CaPd2Si2 (space group I4/mmm) (on the lattice of YPd2Si2) was studied in PET-OMAD-S (machine-learned potential) (remark: without LO-TO splitting), where its highest optical phonon frequency at Γ equals 405 1/cm. Within r²SCAN+U, FeCr2O6 (space group P42/mnm) is found to have a maximum magnetic moment on an individual atom of 3.92 μ_B, a saturation magnetization of 0.27 T, an abs((N_↑ − N_↓)/(N_↑ + N_↓)) at EF of 100 % and an energy by which FM order is favored over the best competing order of -13 meV per magnetic atom. Within DFT (PBEsol), magnesium germanium nitride (MgGeN2) (space group P3m1, no. 156) (-0.75% equibiaxial strain in (0001)) is found to have a bulk modulus B0 of 144 GPa. WSiC2 (space group P63mc, no. 186) was studied in DFT (PBEsol), where its a-axis length equals 3.088 Å, its unit-cell parameter c equals 11.20 Å, its theoretical density equals 8.478 g/cm³, its average nearest-neighbor distance equals 1.928 Å and its average distance from W to its 4 nearest neighbors equals 2.049 Å. Within r2SCAN meta-GGA, K8HfTi3O12 (space group Amm2, no. 38) is found to have a theoretical density of 3.51 g/cm³ and a cohesive energy per atom of 5.22 eV/atom. antiperovskite Mn3PtN (space group Pm-3m) was studied in r2SCAN meta-GGA, where its net magnetic moment μ equals 0.00 μB per atom. Ca2V2O7 (space group C2/m) was studied in r2SCAN meta-GGA, where its heat of formation equals -3.02 eV/atom. As measured, Ca2V2O7 (P-1) has a formation enthalpy of -3083 kJ/mol (298 K, Kubaschewski's thermochemical tables). Within HSE06@PBE, zinc selenide (ZnSe) (-2.4% uniaxial strain parallel to [001]) is found to have a calculated minimum direct band gap of 2.334 eV. Measurements on unstrained ZnSe (F-43m) find a band gap of 2.8 eV (bulk). Within r²SCAN+U, ZnMnO3 (space group R-3, no. 148) is found to have a theoretical density of 5.72 g/cm³ and a ΔE vs. competing phases of 8 meV/atom. Within r2SCAN meta-GGA, C40 chromium disilicide is found to have a calculated direct band gap of 0.79 eV. When it is measured, the smallest direct gap is 0.67 eV (optical absorption). LiCuGa2Te4 (space group I-4, no. 82) was studied in DD-r²SCANH with spin-orbit coupling, where its calculated Eg equals 1.67 eV. Within r²SCAN+rVV10, cesium tin chloride (CsSnCl3) (space group R3c, no. 161) is found to have a cell volume per atom of 33.6 Å³ per atom. When CsSnCl3 (Pm-3m) is measured, the volume is 33.35 Å³/atom (diffraction). Within DFT-LDA, a (10-10) slab of hexagonal iron germanide (space group P6/mmm, no. 191) (5.7 Å slab) (remark: doubtful: it includes the strain energy of another functional's geometry) is found to have a specific surface energy of 2.24 J/m². CaF2-type cobalt disilicide (at 20 GPa) was studied in GFN1-xTB (tight binding) (remark: without LO-TO splitting), where its highest optical phonon frequency at Γ equals 424 1/cm. A (1 0 0) slab of CuMo6S8 (space group P1, no. 1) was studied in r2SCAN meta-GGA, where its specific surface energy equals 0.45 J/m². Within PET-OMAD-S (machine-learned potential), ordered Hf0.25Ti0.75B2 (space group P6/mmm, no. 191) is found to have a heat of formation of -1.09 eV/atom. ZrTa3N2 (space group P31m, no. 157) was studied in r2SCAN meta-GGA, where its cell volume per atom equals 13.8 Å³ per atom. Within MACE-MPA-0 (machine-learned potential), TaWTiRu (space group F-43m, no. 216) is found to have a softest optical mode frequency at q = 0 (negative if unstable) of 129.2 1/cm. rock-salt calcium sulfide (space group Fm-3m, no. 225) (-0.8% equibiaxial strain in (111)) was studied in DFT-LDA, where its strain energy per atom equals 1.140 meV/atom and its average in-plane normal stress (+ tensile, − compressive) equals -1.018 GPa. Cd4HgSSe4 (space group R3m) (at 6 GPa) was studied in DFT (PBEsol), where its a-axis length equals 4.152 Å, its unit-cell parameter c equals 50.80 Å, its theoretical density equals 6.558 g/cm³, its average nearest-neighbor distance equals 2.530 Å, its shortest Se–X distance (X in the first shell) equals 2.552 Å and its d_max from Se to its first coordination shell equals 2.569 Å. Within GW (G₀W₀@PBE), aluminum arsenide (AlAs) (+1.5% uniaxial strain parallel to [001]) is found to have a calculated Eg of 1.96 eV. As measured, unstrained AlAs (F-43m) has a band gap of 2.2 eV (298 K). Cs3GaF6 (space group C2/m) was studied in HSE06 hybrid DFT, where its calculated direct band gap equals 8.53 eV. Within r2SCAN meta-GGA, PdSbSe (space group P213, no. 198) is found to have a net magnetic moment μ of 0.00 μB per atom. Li2BeZnSb2 (space group I-42d, no. 122) was studied in r2SCAN meta-GGA, where its theoretical density equals 4.93 g/cm³, its ΔE vs. competing phases equals 4 meV/atom and its cohesive energy per atom equals 2.65 eV/atom.